At the r2SCAN+rVV10 level, Al1 Br5 Li2 (No. 58) shows a mean Bader basin volume (Li) of 4.1 Å³, a mean Bader basin volume (Al) of 5.3 Å³ and a mean Bader basin volume (Br) of 43.5 Å³.
At the HSE06 hybrid DFT level, Cr2 Te4 Zn1 (No. 227) shows a calculated least direct gap of 0.47 eV.
At the r2SCAN+rVV10 level, In$_{0.85}$Sn$_{0.08}$Al$_{0.07}$O$_{1.54}$ glass (remark: a learned potential made the glass) shows a harmonic heat capacity (100 K) of 0.165 J/(g K), a harmonic heat capacity (150 K) of 0.241 J/(g K), a harmonic heat capacity (200 K) of 0.299 J/(g K), a harmonic heat capacity (250 K) of 0.341 J/(g K), a harmonic heat capacity (300 K) of 0.371 J/(g K) and a harmonic heat capacity (400 K) of 0.409 J/(g K).
According to r2SCAN+rVV10, Br6 In2 K1 Sm1 (No. 146) has an electron mass (in the ab plane) of 1.8 m_e and an electron mass (along c) of 1.4 m_e.
At the r2SCAN meta-GGA level, Ca1 O6 Ra2 U1 (No. 12) shows a calculated band gap of 2.44 eV.
According to r2SCAN meta-GGA, Ru2GaSn (Fm-3m) (remark: metallic, and in good metals electrons carry most of the heat) has a bulk over shear modulus of 2.41, a longitudinal sound speed of 5.47 km/s, a transverse sound speed of 2.83 km/s, a mean sound speed of 3.17 km/s, a Debye temperature of 382 K and a minimum lattice thermal conductivity of 1.0 W/(m K).
At the r2SCAN meta-GGA level, Y5Ir2Ga (I4/mcm) shows a volume of 24.6 Å³/atom.
According to r2SCAN+rVV10, P-4m2 InGaAs2(100) [zincblende (110)] on F-43m InP(110) has a work of separation of 1.64 J/m², a shortest distance across of 2.37 Å and an interface dipole of 0.0937 eV.
At the DFT (PBEsol) level, a neutral Vac$_\text{N}$ center (site 2 of 4) in C1 Hf4 N4 Nb1 (No. 160) (30-atom cell, from the pure elements) (remark: doubtful: it relaxed to a cell whose proportions differ from the given one's by over 8%) shows a formation energy of 2.35 eV.
At the HSE06 hybrid DFT level, tetragonal BaTiO$_{3}$ (100) on a Si (100) substrate (remark: this method missed its lab check) shows a valence offset (film less substrate) of -2.22 eV and a conduction offset (film less substrate) of -0.08 eV.
At the r2SCAN meta-GGA level, Te$_\text{As}$-C$_\text{As}$ in zinc blende GaAs (No. 216) shows a binding energy (positive if they attract) (C_As(-1) + Te_As(+1) → C_As–Te_As(0)) of 0.34 eV.
According to r2SCAN meta-GGA, cubic TaN has a density of 15.24 g/cm³, an energy above competing phases of 395 meV/atom, a cohesive energy of 7.30 eV/atom and a states at Fermi level of 0.36 per eV per atom. Measurements on it find a density of 15.6 g/cm³ (δ, fcc). Measurements on TaN (hexagonal, P-62m) find a cohesive energy of 7.8 eV per atom (atomization enthalpy at 298 K, thermochemical cycle).
At the DFT (PBEsol) level, a Ga$_\text{Si}$ center in Al1 Sc2 Si2 (No. 12) (1 in 12) shows a substitution energy of 0.58 eV.
According to HSE06 hybrid DFT, Cd2 Mg1 Te4 Zn1 (No. 82) has a calculated least direct gap of 2.14 eV.
At the DFT (PBEsol) level, Br3 Cs1 Li2 (No. 115) shows a shear modulus (Hill average) of 8.56 GPa, a Young's modulus (Hill average) of 22.31 GPa, an elastic constant C11 of 31.90 GPa, an elastic constant C12 of 9.67 GPa and an elastic constant C13 of 15.63 GPa.
According to r2SCAN meta-GGA, beta′-AgZn has a volume of 15.5 Å³/atom. In experiments on AgZn (Pm-3m), the volume is 15.72 Å³/atom (diffraction).